Ta2Zr2In2AlGa [P4mm], 3 + 3 superlattice; r2SCAN; cell volume per atom: 19.0 Å³ per atom
tetragonal Mo2Si [I4/mcm], neutral Mo vacancy defect, 24-atom supercell; HSE06; average DOS within approximately ±0.4 eV of the Fermi level: 0.485 states/eV per atom
triclinic KTi2Br8 [P-1]; r²SCAN+U+rVV10; distance to the convex hull: 96 meV atom⁻¹; ρ_calc: 3.37 g/cm3
monoclinic K2TbPuTe4 [P2/m]; r²SCAN+rVV10 (remark: 4f levels left out); distance to the convex hull: 0.0 meV atom⁻¹; ρ_calc: 5.75 g/cm3; total magnetic moment without the 4f contribution: 0.00 μB per formula unit
tetragonal Ba3SrCa2 [P4/mmm]; r2SCAN; mean Bader atomic volume of barium: 47.5 Å^3; mean Bader atomic volume of strontium: 63.6 Å^3; mean Bader atomic volume of calcium: 67.0 Å^3
CsRb2BiF6 [R3], +1% biaxial strain in the (0001) plane, other dimensions held; r2SCAN; lowest ω_opt(Γ) (< 0 if imaginary): 60.87 cm⁻¹; mean electronic dielectric constant ε_∞: 2.156; mean long-wavelength refractive index: 1.468; birefringence n_∥ − n_⊥ relative to the optic axis: -0.017
wurtzite GaN [P63mc], Ca on the Ga site; HSE06 (remark: further charges may be stable); (0/-1) level relative to the valence band maximum: 0.49 eV; (0/-1) level's depth below the conduction band minimum: 2.71 eV; vs expt.: GaN (P63mc): defect level above the valence band = 169 meV (for Ca, acceptor activation energy), defect level above the valence band = 169 meV (for Ca, acceptor)
tetragonal La2TiZnTa2O2 [P-4m2]; HSE06; lowest ω_opt(Γ) (< 0 if imaginary): 23.33 cm⁻¹
triclinic AgMnInTe3 [P1], (100) plane strained biaxially by -3%; PET-OMat-S (machine-learned potential); max. Γ phonon freq. (computed cell): 196.0 cm⁻¹; total energy per atom referenced to zero strain: 8.081 meV atom⁻¹; mean in-plane normal stress in the tension-positive convention: -1.265 GPa
P2TeS6 [R3], S vacancy, site 9b at 0 0.68 0.14, in the growth that favours it most; r²SCAN+rVV10 with HSE06 band edges (remark: From another starting structure this defect rearranged the whole cell, so a lower form exists, its energies are upper limits, and its levels may be wrong); formation energy at the VBM for charge state +2: 0.35 eV; formation energy at the VBM for charge state +1: 0.91 eV; formation energy at the VBM for charge state 0: 0.85 eV; formation energy at the VBM for charge state -1: 1.80 eV; formation energy at the VBM for charge state -2: 2.78 eV
tetragonal GaZrSbO6 [P42nm]; r2SCAN (remark: without LO-TO splitting); ω_max(Γ): 801 cm⁻¹
monoclinic Tl2ScSbTe4 [P2/m]; r²SCAN+rVV10 shifted to the HSE06 gap; index of refraction for b-polarized light (589 nm): 5.57; refractive index at 589 nm in a direction 32° from the a axis: 5.73; index of refraction at 589 nm for light polarized 50° from the c-axis: 6.20
cubic Cs2TlInCl6 [Fm-3m]; r²SCAN+rVV10; number of 5p electrons per cesium atom in filled states: 6.0; barycentre of the filled part of the Cs 5p band referenced to the valence band edge E_v: -7.31 eV; number of 6s electrons per thallium atom in filled states: 1.9; barycentre of the filled part of the Tl 6s band referenced to the valence band edge E_v: -3.08 eV; number of 6p electrons per thallium atom in filled states: 0.9; number of 5s electrons per indium atom in filled states: 0.8
tetragonal CdSnS2 [P4/mmm]; PBEsol; average DOS within approximately ±0.2 eV of the Fermi level: 0.180 states/eV per atom; Fermi velocity averaged over the Fermi surface: 7.419 10⁵ m/s
orthorhombic NiPdGa [Pnma]; r2SCAN (remark: metallic, and in good metals electrons carry most of the heat); K/G: 3.52; longitudinal wave speed c_L: 4.90 km/s; shear sound velocity: 2.22 km/s; average speed of sound: 2.50 km/s; Debye temperature: 316 K; minimum phonon thermal conductivity: 0.93 W m-1 K-1
trigonal Li13CuZr7N14 [P3]; HSE06; computed bandgap: 2.60 eV
MgSeO4 [Pnma], electrons; HSE06 + SOC; 900 K Seebeck coefficient when doped to 1e+18 carriers per cubic centimeter: -555 μV K⁻¹; 900 K Seebeck coefficient when doped to 1e+19 carriers per cubic centimeter: -358 μV K⁻¹; 900 K Seebeck coefficient when doped to 1e+20 carriers per cubic centimeter: -173 μV K⁻¹
monoclinic Ca4Hf3Ta2N10 [C2/m], compare: mixture; RPBE; volume V from the Hammer–Hansen–Nørskov functional (RPBE): 13.63 Å³ per atom; E_form (GGA-RPBE): -1.206 eV atom⁻¹
orthorhombic LaNiSi2 [Cmcm]; r2SCAN; K_0: 115 GPa
Cu2AlGaTe4 [Pc], 2 + 2 superlattice; HSE06; computed bandgap: 1.53 eV; vs expt.: Cu2AlGaTe4 (alloy, I-42d): band gap = 1.42 eV (nanostructure)
Ca5Si2N6 [C2/m], La on Ca's site, site 4g at 0 0.19 0, in the growth that favours it most; r²SCAN with HSE06 band edges (remark: further charges may be stable); formation energy at the VBM for charge state +1: -1.93 eV
hexagonal MgFe3Ru3P4 [P-6m2]; r2SCAN; cell volume per atom: 12.9 Å³ per atom
YScO3 [Ibca], at 300 K; r2SCAN; cubic anharmonic force as a percentage of the harmonic force at classical thermal displacements: 14; percentage contribution of four-phonon processes to the scattering of heat-carrying phonons: 2; coherences' conductivity κ_C as a percentage of total lattice thermal conductivity: 10
orthorhombic Zr6AgC4 [Cmcm]; r2SCAN; density of states at the Fermi level: 0.38 per eV per atom
monoclinic C8H13I2NO [P21]; r²SCAN+rVV10; hole eff. mass (b direction): 9.8 m0; m_h at 18° to the (100) plane normal: 18 m0
orthorhombic Cs2NiTe2 [Pbam]; r²SCAN+rVV10; K_0: 26 GPa
monoclinic CrV2O6 [Pc]; r²SCAN+U shifted to the HSE06 gap; long-wavelength index of refraction: 2.79; high-frequency dielectric constant ε_∞: 7.76; optical constant n at 589 nm: 3.60; long-wavelength Δn: 0.303; birefringence Δn at 589 nm: 0.842; threshold energy for direct absorption of 1 per micrometer: 2.04 eV
VCo2Zn [P4/mmm]; HSE06; ΔE_f: 0.19 eV atom⁻¹
Pd6Ag5Sb [Immm]; r2SCAN; total DOS at the Fermi energy calculated with SOC: 0.26 per eV per atom
tetragonal NbCoIrGa [I-4m2]; r2SCAN (remark: metallic, and in good metals electrons carry most of the heat); K/G: 2.87; longitudinal wave speed c_L: 5.36 km/s; shear sound velocity: 2.62 km/s; average speed of sound: 2.94 km/s; Debye temperature: 363 K; minimum phonon thermal conductivity: 1.0 W m-1 K-1
monoclinic Sc6P2S [P21/c]; r2SCAN; P-site V_zz: 2.16 ×10²¹ V/m²; EFG asymmetry parameter η at the P site: 0.77; S-site V_zz: -1.96 ×10²¹ V/m²; EFG asymmetry parameter η at the S site: 0.95; modulus of the sulfur nuclear quadrupole coupling e²Qq/h: 3.30 MHz; highest-frequency S NQR line: 1.88 MHz
BaCaGe [Pnma], (101) surface; r2SCAN; surface energy per unit area: 0.57 J m⁻²